Calculated properties

Task: estimate the PET-OMat-S (machine-learned potential) result for AgCu<sub>7</sub> (space group P-6m2).
Answer: volume 13.8 Å³/atom

Task: estimate the r2SCAN result for Zr<sub>2</sub>Co<sub>2</sub>Al (space group Immm).
Answer: volume 15.9 Å³/atom

Task: estimate the r2SCAN result for TiW<sub>8</sub>Si (space group Cmmm).
Answer: volume 15.5 Å³/atom

Q: What does r²SCAN+U give for LiCrP<sub>2</sub>O<sub>7</sub> (space group C2)?
A: The volume is 10.3 Å³/atom.
When LiCrP2O7 (P21) is measured, the volume is 11.38 Å³/atom (296 K, diffraction).

Task: estimate the r2SCAN result for CaPtZnGe<sub>2</sub> (space group I-4m2).
Answer: volume 18.6 Å³/atom

Q: What does r2SCAN give for Hf3SnO8 (space group P-43m)?
A: The volume is 10.9 Å³/atom.

Q: What does AM05 give for Ba<sub>2</sub>Ag<sub>3</sub>Ga (space group Pmm2)?
A: The volume is 27.9 Å³/atom.

Q: What does MACE-MPA-0 (machine-learned potential) give for In<sub>4</sub>As<sub>3</sub>Bi (space group P-43m)?
A: The volume is 32.3 Å³/atom.

Task: estimate the r2SCAN result for ZnSe (space group I4/m).
Answer: volume 27.0 Å³/atom
Experimentally, ZnSe (F-43m) has a volume of 22.76 Å³/atom (diffraction).

Q: What does r²SCAN+rVV10 give for FrCu<sub>2</sub>IBr<sub>2</sub> (space group P2<sub>1</sub>/m)?
A: The volume is 30.4 Å³/atom.

Task: estimate the PBEsol+D3 result for Sb<sub>3</sub>O<sub>4</sub>Br (space group P4/mmm).
Answer: volume 16.1 Å³/atom

Task: estimate the r²SCAN+rVV10 result for Hf<sub>3</sub>ZrS<sub>5</sub>Te<sub>3</sub> (space group P3m1).
Answer: volume 25.4 Å³/atom

Q: What does r2SCAN give for Ge<sub>20</sub>Si<sub>3</sub> (space group Pm-3n)?
A: The volume is 25.3 Å³/atom.

Q: What does r2SCAN give for SrCo2C2 (space group I4/mmm)?
A: The volume is 12.2 Å³/atom.

Q: What does EAM (force field) give for Pd5PtAg2 (space group P2/m)?
A: The volume is 15.2 Å³/atom.

Task: estimate the r²SCAN+D3(BJ) result for C6F4BrNO (space group P21).
Answer: volume 14.1 Å³/atom